For iridium, the electron affinity is 151 kJ/mol.

For platinum, the electron affinity is 205 kJ/mol.

The electron affinity of gold is 223 kJ/mol.

Mercury has no positive electron affinity: its atomic anion is unbound.

The element thallium has an electron affinity of 31 kJ/mol.

For lead, the electron affinity is 34 kJ/mol.

The electron affinity of the bismuth atom is 91 kJ/mol.

Astatine's electron affinity is 233 kJ/mol.

Radon has no positive electron affinity: its atomic anion is unbound.

Tables give the electron affinity of thorium as 59 kJ/mol.